DFT results

rocksalt barium sulfide (BaS); PBE; mean linear expansion coefficient α at 300 K 14.51 10⁻⁶/K; Grüneisen parameter at 300 K 1.512; Cp at 300 K 49.16 J/(mol K); entropy at 298.15 K 81.00 J/(mol K) [experiment: linear thermal expansion coefficient = 12 10⁻⁶/K (cubic, 298 to 1273 K), heat capacity = 11.8 cal/(mol K) (293 K), standard entropy = 78.4 J/(mol K) (298.15 K, low-temperature calorimetry)]
In₂CuAgI₄ (I4̄2m, no. 121), element: Cu; PET-MAD, harmonic (on a structure that the potential relaxed and DFT didn't); upper edge divided by lower edge of the lowest-frequency gap in the phonon spectrum computed with a machine-learning force field (1 without a gap) 1.08; zero-point vibrational energy (ZPVE) from a machine-learning interatomic potential 11.5 meV/atom; S_vib (298 K, MLIP) 480.8 J/(mol K); harmonic phonon heat capacity at 298 K calculated with a machine-learned potential 197.6 J/(mol K); Cu phonon band center (MLIP) 81 cm^-1
Li₃NaTe₂ (Pn3̄m, no. 224); PET-OMAD-S (machine-learned potential); mean linear expansion coefficient α at 300 K 23.21 10⁻⁶/K; Grüneisen parameter at 300 K 1.143; Cp at 300 K 143.22 J/(mol K); entropy at 298.15 K 211.68 J/(mol K)
InTl₅Dy₂ (P4/mmm, no. 123); PBEsol, quasi-harmonic to first order, at constant pressure, with the electrons' part, if any; isobaric heat capacity Cp at 300 K (PBEsol) 208.0 J/(mol K)
YKS₂ (R3̄m, no. 166); PET-OMAD-S (machine-learned potential); wavenumber of the lowest-lying optical phonon at the Brillouin zone centre (negative if imaginary) 102.5 cm^-1; mean linear expansion coefficient α at 300 K 16.48 10⁻⁶/K; in-plane (⊥ c) coefficient of linear thermal expansion at 300 K 14.92 10⁻⁶/K; linear thermal expansivity along c at 300 K 19.59 10⁻⁶/K; Grüneisen parameter at 300 K 1.404; Cp at 300 K 95.52 J/(mol K)
rocksalt hafnium nitride (HfN), at 12 GPa; PET-OMAD-S (machine-learned potential); mean linear expansion coefficient α at 300 K 7.323 10⁻⁶/K; Grüneisen parameter at 300 K 2.286; Cp at 300 K 38.40 J/(mol K); entropy at 298.15 K 41.54 J/(mol K) [experiment: HfN (Fm-3m) at ambient pressure: heat capacity = 40.4 J/(mol K), standard entropy = 45.66 J/(mol K) (298 K); HfN (cubic B1, Fm-3m) at ambient pressure: linear thermal expansion coefficient = 6.9 10⁻⁶/K (273 to 1273 K)]
ThSbTe (P4/nmm, no. 129); PBEsol, quasi-harmonic to first order, at constant pressure, with the electrons' part, if any; isobaric heat capacity Cp at 300 K (PBEsol) 75.3 J/(mol K)
calcite-type scandium borate (ScBO3); PBEsol, quasi-harmonic to first order, at constant pressure; isobaric heat capacity Cp at 300 K (PBEsol) 80.5 J/(mol K)
2H-copper aluminum oxide (CuAlO2) (P6₃/mmc, no. 194); PET-OMAD-S (machine-learned potential); wavenumber of the lowest-lying optical phonon at the Brillouin zone centre (negative if imaginary) 70.25 cm^-1; mean linear expansion coefficient α at 300 K 6.639 10⁻⁶/K; in-plane (⊥ c) coefficient of linear thermal expansion at 300 K 10.63 10⁻⁶/K; linear thermal expansivity along c at 300 K -1.341 10⁻⁶/K; Grüneisen parameter at 300 K 1.145; Cp at 300 K 71.96 J/(mol K) [experiment: CuAlO2 (delafossite, R-3m): linear thermal expansion coefficient = 4.1 10⁻⁶/K (along c, 298 to 1273 K), linear thermal expansion coefficient = 11.2 10⁻⁶/K (along a, 298 to 1273 K), linear thermal expansion coefficient = 4.1 10⁻⁶/K (along c)]
Sr2SeS (P4/mmm); PBEsol; mean linear expansion coefficient α at 300 K 14.27 10⁻⁶/K; Grüneisen parameter at 300 K 1.489; Cp at 300 K 97.80 J/(mol K); entropy at 298.15 K 149.84 J/(mol K)
PtSc (R3̄m, no. 166); PET-OMAD-S (machine-learned potential); mean linear expansion coefficient α at 300 K 14.83 10⁻⁶/K; Grüneisen parameter at 300 K 2.666; Cp at 300 K 49.42 J/(mol K); entropy at 298.15 K 85.90 J/(mol K)
K (potassium) (Im3̄m, no. 229), at 2 GPa; PBEsol; mean linear expansion coefficient α at 300 K 22.61 10⁻⁶/K; Grüneisen parameter at 300 K 0.873; Cp at 300 K 25.60 J/(mol K); entropy at 298.15 K 54.55 J/(mol K) [experiment: K (Im-3m) at ambient pressure: linear thermal expansion coefficient = 83 10⁻⁶/K, standard entropy = 64.18 J/(mol K) (298.15 K); K (bcc, Im-3m) at ambient pressure: Grüneisen parameter = 1.34, heat capacity = 29.58 J/(mol K) (298 K)]
SnKAs (P6₃mc, no. 186); PBEsol; entropy at 298.15 K 128.13 J/(mol K)
γ-molybdenum monocarbide (MoC); PET-OMAD-S (machine-learned potential); entropy at 298.15 K 28.22 J/(mol K) [experiment: MoC (phase not stated): standard entropy = 36.7 J/(mol K) (298.15 K)]
AlB2-type titanium diboride (TiB2) (P6/mmm, no. 191); PET-OMAD-S (machine-learned potential); mean linear expansion coefficient α at 300 K 5.548 10⁻⁶/K; Grüneisen parameter at 300 K 1.359; Cp at 300 K 44.43 J/(mol K); entropy at 298.15 K 28.107 J/(mol K) [experiment: linear thermal expansion coefficient = 7.5 10⁻⁶/K (polycrystal, 298 to 1273 K), heat capacity = 43.8 J/(mol K) (hexagonal, ceramic, 300 K), standard entropy = 28.5 J/(mol K) (298.15 K)]
Heusler PbPd₂Ho; r2SCAN, harmonic, at constant volume; Cv (r2SCAN, harmonic, T = 298 K) 98.4 J/(mol K)
Bi₂Tl (Cmmm, no. 65); PBEsol with the coupling to phonons; electronic heat capacity coefficient γel 7.13 mJ/(mol K²) [experiment: Bi2Tl (P6/mmm): Sommerfeld coefficient = 8.64 mJ/(mol K²) (below 4 K, by relaxation calorimetry, on a polycrystal)]
Ir₂VTi₅ (P4̄m2, no. 115), double counting: fixed, kelvin: 600; PBEsol+DMFT at 600 K with a fixed double counting; relative DMFT spectral weight of the magnetic ions at the poorer gap edge (taken as 0 for no gap or a gap set by a wide band) 0.0 %; electronic heat capacity coefficient by DMFT 29.6 mJ/(mol K²)
Ag (silver); PET-OMAD-S (machine-learned potential); mean linear expansion coefficient α at 300 K 16.81 10⁻⁶/K; Grüneisen parameter at 300 K 2.338; Cp at 300 K 25.10 J/(mol K); entropy at 298.15 K 40.65 J/(mol K) [experiment: linear thermal expansion coefficient = 19.7 10⁻⁶/K, Grüneisen parameter = 2.4 (close-packed), heat capacity = 25.3 J/(mol K) (fcc, 293 K), standard entropy = 42.6 J/(mol K) (298.15 K, evaluated compilation)]
tetragonal titanium hydride (TiH2), at 6 GPa; PET-OMAD-S (machine-learned potential); wavenumber of the lowest-lying optical phonon at the Brillouin zone centre (negative if imaginary) 1199 cm^-1; mean linear expansion coefficient α at 300 K 5.428 10⁻⁶/K; Grüneisen parameter at 300 K 1.259; Cp at 300 K 26.547 J/(mol K); entropy at 298.15 K 26.421 J/(mol K) [experiment: TiH2 (Fm-3m) at ambient pressure: linear thermal expansion coefficient = 12.53 10⁻⁶/K (powder, 303 to 673 K, in-situ EXAFS); TiH2 (I4/mmm) at ambient pressure: heat capacity = 30.12 J/(mol K) (295 K, quoted literature value), standard entropy = 29.7 J/(mol K) (298.15 K)]
scheelite strontium tungstate (SrWO4); PET-OMAD-S (machine-learned potential); mean linear expansion coefficient α at 300 K 11.63 10⁻⁶/K; Grüneisen parameter at 300 K 1.082; Cp at 300 K 117.00 J/(mol K); entropy at 298.15 K 144.00 J/(mol K) [experiment: linear thermal expansion coefficient = 13.21 10⁻⁶/K (along c, 303 K, quoted from Deshpande and Suryanarayana), heat capacity = 31.413 cal/(mol K) (298 K), standard entropy = 134 J/(mol K) (298 K)]
Tc₄LaCaSi₄ (P4/mmm, no. 123); PBEsol, harmonic; upper bound over lower bound of the lowest phononic bandgap from DFT-PBEsol (taken as 1 without a gap) 1.33; zero-point vibrational energy calculated with PBEsol 41.7 meV/atom; vibrational entropy at 298 K (PBEsol) 283 J/(mol K)
G-phase Ni₁₆Mg₆Si₇; a learned potential, quasi-harmonic to first order, at constant pressure, on a structure that the potential relaxed and DFT didn't; heat capacity at constant pressure at 300 K by a learned potential 658 J/(mol K)
LiF (lithium fluoride); PET-OMAD-S (machine-learned potential); mean linear expansion coefficient α at 300 K 32.84 10⁻⁶/K; Grüneisen parameter at 300 K 1.853; Cp at 300 K 42.96 J/(mol K); entropy at 298.15 K 36.16 J/(mol K) [experiment: linear thermal expansion coefficient = 37 10⁻⁶/K (273 to 373 K), Grüneisen parameter = 1.58 (283 K), heat capacity = 41.6 J/(mol K) (298 K), standard entropy = 35.9 J/(mol K) (cubic, 298 K)]
K₄SeS (P4/mmm, no. 123); PET-OMAD-S (machine-learned potential); mean linear expansion coefficient α at 300 K 27.38 10⁻⁶/K; Grüneisen parameter at 300 K 1.304; Cp at 300 K 150.42 J/(mol K); entropy at 298.15 K 253.26 J/(mol K)
SnPbS₂ (R3̄m, no. 166); PET-OMAD-S (machine-learned potential); wavenumber of the lowest-lying optical phonon at the Brillouin zone centre (negative if imaginary) 42.58 cm^-1; mean linear expansion coefficient α at 300 K 28.71 10⁻⁶/K; in-plane (⊥ c) coefficient of linear thermal expansion at 300 K 31.29 10⁻⁶/K; linear thermal expansivity along c at 300 K 23.57 10⁻⁶/K; Grüneisen parameter at 300 K 2.870; Cp at 300 K 104.08 J/(mol K)
AlReSc (Imma, no. 74); PBEsol, quasi-harmonic to first order, at constant pressure, with the electrons' part, if any; isobaric heat capacity Cp at 300 K (PBEsol) 70.5 J/(mol K)
Ni₆MnGe₄Si₂ (P6/mmm, no. 191); PET-OMat, harmonic, on a structure that the potential relaxed and DFT didn't; upper edge divided by lower edge of the lowest-frequency gap in the phonon spectrum computed with a machine-learning force field (1 without a gap) 1.19; zero-point vibrational energy (ZPVE) from a machine-learning interatomic potential 34.3 meV/atom; S_vib (298 K, MLIP) 415 J/(mol K)
Cd2Pb3 (I4/mmm); a learned potential, harmonic, at constant volume, on a structure that the potential relaxed and DFT didn't; harmonic phonon heat capacity at 298 K calculated with a machine-learned potential 124.0 J/(mol K)
WCr (Pm3̄m, no. 221); PBEsol; mean linear expansion coefficient α at 300 K 5.211 10⁻⁶/K; Grüneisen parameter at 300 K 1.672; Cp at 300 K 46.46 J/(mol K); entropy at 298.15 K 54.84 J/(mol K)
CsFrTe (P6̄2m, no. 189); r2SCAN+rVV10, harmonic, at constant volume; Cv (r2SCAN, harmonic, T = 298 K) 74.4 J/(mol K)
Sc2GaAl (Cmcm); PBEsol, harmonic, at constant volume; constant-volume heat capacity at 298 K (PBEsol, harmonic approximation) 92.8 J/(mol K)